{"formula": "monoclinic BaSiSe3", "sg": "#12", "xc": "HSE06", "a [angstrom]": 11.53, "lattice constant b [angstrom]": 9.413, "lattice parameter c [angstrom]": 5.444, "density ρ [g/cm3]": 4.537, "average nearest-neighbor distance [angstrom]": 2.465, "∠(a, c) of the conventional cell [°]": 94.37}
{"formula": "monoclinic SrSnBr4", "sg": "#10", "xc": "r²SCAN+rVV10", "a [angstrom]": 6.201, "lattice constant b [angstrom]": 4.425, "lattice parameter c [angstrom]": 7.695, "density ρ [g/cm3]": 4.137, "average nearest-neighbor distance [angstrom]": 3.003, "mean nearest-neighbour (NN) distance of tin for a coordination number of 6 [angstrom]": 2.999}
{"formula": "monoclinic YZnPO", "sg": "#12", "xc": "r²SCAN", "a [angstrom]": 6.712, "lattice constant b [angstrom]": 3.875, "lattice parameter c [angstrom]": 10.34, "density ρ [g/cm3]": 5.090, "average nearest-neighbor distance [angstrom]": 2.306, "mean nearest-neighbour (NN) distance of yttrium for a coordination number of 4 [angstrom]": 2.293}
{"formula": "rhombohedral Cd5Zn2S6Se", "sg": "#160", "case": "-1% uniaxial strain along [0001]", "xc": "r²SCAN", "a [angstrom]": 4.093, "lattice parameter c [angstrom]": 69.75, "density ρ [g/cm3]": 4.747, "average nearest-neighbor distance [angstrom]": 2.458, "shortest center-to-vertex distance in the Zn coordination polyhedron [angstrom]": 2.316, "longest Zn bond length in the first coordination shell [angstrom]": 2.484}
{"formula": "orthorhombic BaTiO3", "case": "point defect Lu_Ba, 12.5% Lu", "xc": "r²SCAN", "a [angstrom]": 3.975, "lattice constant b [angstrom]": 5.634, "lattice parameter c [angstrom]": 5.678, "volume change per atom [%]": -2.366}
{"formula": "AgGaTe2", "sg": "I-42d", "experimental value": "a = 6.29, c = 11.95 Å (chalcopyrite, 298 K)", "xc": "PBE", "a [angstrom]": 6.409, "lattice parameter c [angstrom]": 12.321}
{"formula": "olivine-type Cd2GeO4", "sg": "#62", "experimental value": "a = 11.12, b = 6.57, c = 5.19 Å (diffraction, on the paper's own axes)", "xc": "revPBE+D3", "a [angstrom]": 11.247, "lattice constant b [angstrom]": 6.646, "lattice parameter c [angstrom]": 5.260}
{"formula": "SnZnS2", "case": "sheet, two layers, parallel, S over a hollow", "xc": "r²SCAN+rVV10", "a [angstrom]": 3.795, "average nearest-neighbor distance [angstrom]": 2.429, "thickness between the outermost atoms [angstrom]": 12.41, "center-to-center interlayer distance [angstrom]": 7.841}